Calculated properties

Compound & Symmetry & System & measured & Theory & Remark & Average volume per atom [A^3/atom] \\
\hline
In5Ir2Y & Immm, orthorhombic & - & - & r2SCAN meta-GGA & - & 21.7 \\
U2Pu3O10 & C2/m & - & - & r²SCAN+U & - & 13.3 \\
Mg9Si5 & R-3c, rhombohedral & - & - & r2SCAN meta-GGA & - & 19.3 \\
AgAl4In2Li5Se12 & I-4, tetragonal & - & - & DFT (PBEsol) & - & 24.0 \\
LiO4PbTl & Imma, orthorhombic & - & - & r2SCAN meta-GGA & - & 14.3 \\
I2TaTe2 & C2/m, monoclinic & - & - & optB86b-vdW & - & 31.6 \\
In3SbTe2 & I4/mmm & - & - & HSE06 hybrid DFT & - & 29.1 \\
Ni2Sc & Fd-3m, cubic & - & volume 13.84 Å³/atom (diffraction) & HSE06 hybrid DFT & - & 13.6 \\
Br2Cl4MoRb2 & I4/mmm, tetragonal & - & - & DFT-LDA & - & 26.0 \\
BrCuH6N2 & C2/c, monoclinic & - & volume 11.30 Å³/atom (100 K, diffraction) & r²SCAN+rVV10 & - & 10.9 \\
CoNb10Rh & C2/m, monoclinic & - & - & DFT (PBEsol) & - & 16.5 \\
Au3Se4V & P-43m, cubic & - & - & PET-MAD-S 1.6 (machine-learned potential) & - & 26.5 \\
Ca2F6Sr & P-31m, trigonal & - & - & r2SCAN meta-GGA & - & 16.8 \\
Cl6Cs2GeMg & Fm-3m, cubic & - & - & r2SCAN meta-GGA & - & 27.8 \\
antiperovskite InNTi3 & - & - & - & OFR2 & - & 14.5 \\
Hg2SiTe4 & I-42m & - & - & PET-MAD-S 1.6 (machine-learned potential) & - & 34.8 \\
B2Al2NP3 & C2 & - & - & HISS & - & 13.1 \\
Sr2PtGa4Ge3 & P-4m2 & - & - & r2SCAN meta-GGA & - & 21.1 \\
plutonium & Fddd, orthorhombic & biaxially strained by +3.6% in the (010) plane & unstrained Pu (P21/m): volume 20.03 Å³/atom (diffraction) & LDA+SOC & doubtful: it relaxed to a cell whose proportions differ from the given one's by over 8% & 17.3 \\
CoGa2Rh & P4/mmm, tetragonal & - & - & r2SCAN meta-GGA & - & 12.6 \\
Al2Ga2N3Sb & Cmm2, orthorhombic & - & - & mBEEF & - & 14.5 \\
zinc-blende CdTe & F-43m & at 2 GPa & CdTe (F-43m) at ambient pressure: volume 34.01 Å³/atom (diffraction) & PET-OMAD-S (machine-learned potential) & - & 32.8 \\
K2AgGaH6 & Fm-3m & - & - & r²SCAN+rVV10 & - & 11.8 \\
BaSrGa2Ge2 & P63/mmc & - & - & r2SCAN meta-GGA & - & 26.4 \\